Calculations on Ba2Cu(PO4)2(0 0 1) (C2/m) (O termination above O and Ba, from the bulk band edges) with DFT-r2SCAN yield a surface ionization energy of 5.77 eV.
Calculations on K2TlMoF6 (P21/c) with r²SCAN+U yield an effective density of valence states at 300 K of 2.1e+20 per cm³, a distance to the next valence band of its spin of 0.00 eV and a distance to the valence top of the other spin of 1.74 eV.
With DFT-HSE06, we obtain for K4NdEr3Se8 (R-3m) (remark: 4f levels left out) a theoretical band gap of 2.68 eV.
Calculations on La2FeNi3As4 (P-4m2) with DFT-r2SCAN yield a mean Bader charge (La) of 1.55 e, a mean Bader charge (Fe) of 0.34 e, a mean Bader charge (Ni) of -0.16 e and a mean Bader charge (As) of -0.74 e.
With DFT-r2SCAN, we obtain for Ni2CuSn (F-43m) a density of states within about 0.2 eV of the Fermi level of 0.532 states/eV per atom and a mean Fermi velocity of 6.447 10⁵ m/s.
With r²SCAN+rVV10, we obtain for KNaPdTe2 (Cmc21) a mean Bader basin volume (K) of 21.1 Å³, a mean Bader basin volume (Na) of 11.2 Å³, a mean Bader basin volume (Pd) of 26.2 Å³ and a mean Bader basin volume (Te) of 44.8 Å³.
With r²SCAN with spin–orbit coupling, we obtain for hole carriers in MgO2 (Pa-3) a highest power factor over relaxation time (300 K) of 23 ×10¹⁰ W/(m K² s), a highest power factor over relaxation time (600 K) of 44 ×10¹⁰ W/(m K² s) and a highest power factor over relaxation time (900 K) of 53 ×10¹⁰ W/(m K² s).
With r²SCAN+rVV10, we obtain for C4H4O4 (P21/c) an energy above hull of 174 meV/atom, a cohesive energy of 5.00 eV/atom and a density of 1.78 g/cm³.
Calculations on Ti2FeGa3 (P63/mmc) with DFT-r2SCAN yield an electrons per atom (filled shells, Ga 4p) of 2.5 and a band centre from the Fermi level (filled shells, Ga 4p) of -3.90 eV.
When unstrained Lu (P63/mmc) is measured, the volume is 29.69 Å³/atom (diffraction). Calculations on Lu (P63/mmc) (+2% biaxial strain in the (11-20) plane) with DFT-HSE06 yield a volume of 31.3 Å³ per atom.
Calculations on BaCaPd (Pmma) with r²SCAN+rVV10 yield a width of hyperbolic range of 0.00 eV and a mean interband ε2 from 800 to 2500 nm of 33.
Calculations on ScRh2Sb (P4/mmm) with DFT-r2SCAN yield an absorption of a small sphere in water (400 to 700 nm) of 15 μm²/μm³ and an absorption of a small sphere in water (700 to 1350 nm) of 6.5 μm²/μm³.
With DFT-r2SCAN, we obtain for LaRu2Ga3 (P6/mmm) an electrons per atom (filled shells, Ga 4s) of 1.0, a band centre from the Fermi level (filled shells, Ga 4s) of -7.00 eV, an electrons per atom (filled shells, Ga 4p) of 2.0 and a band centre from the Fermi level (filled shells, Ga 4p) of -3.66 eV.
With r²SCAN with HSE06 band edges, we obtain for magnesium replacing lanthanum in BaLa2PtO5 (P4/mbm) (remark: further charges may be stable) a zero phonon line (electron capture at charge 0) of 3.10 eV, a relaxation energy (electron capture at charge 0) of 0.64 eV, a mean phonon energy (electron capture at charge 0) of 69 meV, a lower bound on the Huang Rhys factor (electron capture at charge 0) of 9.3, a classical barrier to nonradiative capture (electron capture at charge 0) of 2.35 eV and an emission peak if radiative (electron capture at charge 0) of 2.46 eV.
With r²SCAN+rVV10, we obtain for C17H16F2O2 (P-1) an electrons per atom (filled shells, C 2p) of 2.8, a band centre from the valence band top (filled shells, C 2p) of -4.80 eV, an electrons per atom (filled shells, H 1s) of 0.7, a band centre from the valence band top (filled shells, H 1s) of -5.47 eV, an electrons per atom (filled shells, O 2p) of 4.7 and a band centre from the valence band top (filled shells, O 2p) of -4.50 eV.
With DFT-r2SCAN, we obtain for LaInTeO6 (P312) (remark: signs depend on the cell's orientation) a piezoelectric stress coefficient (e14) of -0.14 C/m² and a piezoelectric stress coefficient (e22) of 0.31 C/m².